Calculated properties

Rb2TiBr4I2 (C2/m), (001) facet, 12.4 Å thick | hybrid DFT (HSE06) | theoretical smallest direct gap: 2.413 eV
Cu3(TeO3)2Br2 (C2/m) | r2SCAN+rVV10 | formation energy: -0.86 eV/atom
B2 ScCu | DFT-PBEsol | volume: 16.6 Å³/atom [experiment: volume = 17.26 Å³/atom (diffraction)]
Ag2CdSnSe2S2 (Fmm2), antimony replacing tin (Sb_Sn) | r2SCAN+rVV10 with HSE06 band edges | zero phonon line (hole capture at charge 0): 0.66 eV | relaxation energy (hole capture at charge 0): 0.26 eV | mean phonon energy (hole capture at charge 0): 26 meV | lower bound on the Huang Rhys factor (hole capture at charge 0): 9.8 | classical barrier to nonradiative capture (hole capture at charge 0): 0.16 eV | emission peak if radiative (hole capture at charge 0): 0.41 eV
LaGe (Pnma) | DFT (LDA) | density of states within about 0.2 eV of the Fermi level: 0.886 states/eV per atom
Zr10RhSb5 (I422) | DFT (r2SCAN) | elastic constant (C11): 227 GPa | elastic constant (C12): 99.4 GPa | elastic constant (C13): 68.0 GPa | elastic constant (C33): 190 GPa | elastic constant (C44): 38.3 GPa | elastic constant (C66): 80.3 GPa
La2Y3 (R-3m) | DFT (r2SCAN) | shear modulus: 21.9 GPa | Young's modulus: 53.4 GPa | Poisson ratio: 0.22 | density: 5.15 g/cm³ | hydrostatic bulk modulus: 31.5 GPa | universal anisotropy index: 1.5
Sr2PI (R-3m) | WC | theoretical smallest direct gap: 1.667 eV
Y3CoO6 (Cmc2_1) | DFT (r2SCAN) | volume: 13.2 Å³/atom
Li2WO4 (R-3), (3-1-21) facet | DFT (r2SCAN) | surface energy: 0.51 J/m2
ordered In0.5Ga0.5Y2N3 (Cm) | r2SCAN+SOC | theoretical band gap: 1.46 eV
Ta3RhPt2 (P4/mmm) | DFT (r2SCAN) | shear modulus: 111 GPa | Young's modulus: 292 GPa | Poisson ratio: 0.32 | density: 18 g/cm³ | hydrostatic bulk modulus: 263 GPa | universal anisotropy index: 1.7
Cu2ZnSnSeS3 (P1) | DFT (r2SCAN) | electron Frohlich coupling: 0.129 | electron polaron binding: 4.3 meV | electron polaron mass: 0.10 m_e | hole Frohlich coupling: 0.312 | hole polaron binding: 11 meV | mean longitudinal polar phonon: 34 meV
C7H2Ag2O6 (C2/c), electrons | HSE06 + SOC (remark: The electrons are so heavy that they may hop rather than move in bands, which the calculation assumes) | Seebeck coefficient at 300 K (doping 1e+18 per cm³): -777 μV/K | Seebeck coefficient at 300 K (doping 1e+19 per cm³): -578 μV/K | Seebeck coefficient at 300 K (doping 1e+20 per cm³): -380 μV/K | Seebeck coefficient at 300 K (doping 1e+21 per cm³): -182 μV/K
Ti4SbAsN2 (P-6m2) | DFT (r2SCAN) | interband ε2 (3 eV): 14 | interband ε2 (5 eV): 9.4
GaAlO3 (P21/m), (100) surface | the study of adsorption in BEEF-vdW (on RPBE's structures) | spread of the adsorption energy of F over BEEF-vdW's ensemble: 0.28 eV